tetragonal Co₂B (101) on rhombohedral SrZrN₂ (101̄4) / r2SCAN+rVV10 / minimum distance across the interface d_min 1.93 Å / interfacial dipole shift 2.16 eV
tetragonal Fr₅HF₄ [I4/m, #87] / r2SCAN meta-GGA / min. optical phonon freq. at Γ (imag. as negative) 36.91 cm-1 / ε∞ (isotropic average) 2.611 / zero-frequency electronic refractive index (directional average) 1.616 / Δn (ne − no) 0.010
tetragonal CsK₂PdF₅ [P4/mbm, #127] / r2SCAN meta-GGA / Cs-projected ⟨ωph⟩ 63 cm-1 / K-projected ⟨ωph⟩ 134 cm-1 / Pd-projected ⟨ωph⟩ 190 cm-1 / F-projected ⟨ωph⟩ 247 cm-1
AgTlTe [Cmcm] / B1WC / calculated bandgap 0.90 eV
tetragonal La₂Pt₃ZnGa₄ [P4̄m2, #115] / r2SCAN meta-GGA / g(EF) 0.59 per eV per atom
tetragonal AgAuIn₂Se₄ [I4̄2m, #121] / r2SCAN+rVV10 / n(Ag 4d) per atom summed over filled states 9.8 / Ag 4d-band center vs. EF (occupied states) -3.62 eV / n(Au 5d) per atom summed over filled states 9.7 / Au 5d-band center vs. EF (occupied states) -3.25 eV / n(In 5s) per atom summed over filled states 1.0 / In 5s-band center vs. EF (occupied states) -6.56 eV
tetragonal CaMgZn₂Al [I4̄m2, #119] / MACE-MPA-0 (machine-learned potential) / formation energy from the elements -0.23 eV atom⁻¹
K2SeO4 [Pnma] / r2SCAN meta-GGA / average K Bader charge 0.88 e / average Se Bader charge 2.93 e / average O Bader charge -1.17 e
orthorhombic MgAl₂O₄ [Cmcm, #63] / r2SCAN+D3(BJ)-ATM / volume per atom 8.5 Å3/atom; vs observed: MgAl2O4 (Fd-3m): volume 9.42 Å³/atom (diffraction)
Mg3N2 [P63/mmc] / r2SCAN meta-GGA / total (electronic + ionic) dielectric constant 13.0
melt-quenched amorphous GeTeSe (atomic ratio Ge:Te:Se = 10:77:13) / r2SCAN+rVV10 (remark: a learned potential made the glass) / ρ 5.39 g/cm3
Bi14MoO24 [I4/m] / r2SCAN shifted to the HSE06 gap + SOC / real part of the refractive index at 589 nm with the electric field perpendicular to c 2.54 / index of refraction for c-polarized light (589 nm) 2.29